arsenolamprite (arsenic), two-dimensional (2D) nanosheet, number of layers: 2 by PBE+D3(BJ) -> cleaving energy 0.7 J/m²
GaAlSb2 (P-4m2), +0.75% biaxial strain in the (001) plane by DFT-PBEsol -> min. optical phonon freq. at Γ (imag. as negative) 57.59 cm⁻¹, lattice thermal conductivity (κxx + κyy + κzz)/3 at 300 K 33.27 W/m·K, κ_lat ⊥ c at 300 K 34.73 W/m·K, lattice thermal conductivity κL along c at 300 K 30.37 W/m·K, directionally averaged lattice thermal conductivity at 300 K without isotope scattering 33.99 W/m·K
rock-salt RbH (Fm-3m) by DFT (LDA) -> computed electronic band gap 2.4 eV; vs expt.: band gap 4.91 eV (powder, optical transmission)
tetragonal GaAl2BN4 (I-42m) by PET-MAD-S 1.6+D3(BJ) (machine-learned potential) -> C44 208.8 GPa, polycrystalline Poisson's ratio ν (Hill average) 0.228, Vickers hardness (empirical model) 22.89 GPa, aggregate compressional wave velocity VP 10.02 km/s, speed of sound (shear waves, polycrystal) 5.952 km/s, θD from the mean sound velocity 935.0 K
Co2VSi (Fm-3m), no spin by DFT-r2SCAN -> average volume per atom 11 Å³/atom
tetragonal Th2Ge2Te (I4/mmm) by r2SCAN+rVV10 -> mass per unit volume 8.56 g/cm^3, signed distance to the hull of all other phases (positive above) 119 meV/atom, cohesive energy per atom 5.63 eV per atom, total DOS at the Fermi energy 0.25 per eV per atom
tetragonal Cs2HgBr2Cl2 (I4/mmm) by DFT-HSE06 -> computed electronic band gap 2.5 eV
hexagonal GdTh2SbAs2 (P63/mmc) by r2SCAN+rVV10 -> mass per unit volume 8.78 g/cm^3, signed distance to the hull of all other phases (positive above) 66 meV/atom, cohesive energy per atom 5.77 eV per atom, total DOS at the Fermi energy 0.44 per eV per atom
monoclinic InBr3 (indium(III) bromide) (C2/m) by DFT-PBE -> mass per unit volume 3.89 g/cm^3, signed distance to the hull of all other phases (positive above) -239 meV/atom, cohesive energy per atom 2.46 eV per atom; vs expt.: InBr3 (monoclinic, C2/m): density 4.74 g/cm³
GaSe:Cd ([Cd] = 10^17.5 cm⁻³, growth temperature 700 °C, anion share 1) by VASP (PBEsol with hybrid band edges) -> log10 of the free hole concentration p in cm⁻³ 16.52, decimal logarithm of the solubility in atoms per cubic centimetre 17.09, thermodynamic supersaturation 0.151 eV
orthorhombic LiInTiS4 (Imma) by DFT-r2SCAN -> formation energy -1.2 eV per atom
rock-salt sodium chloride (Fm-3m) by DFT-PBEsol -> bulk modulus B 27 GPa; vs expt.: bulk modulus 24 GPa (rock salt)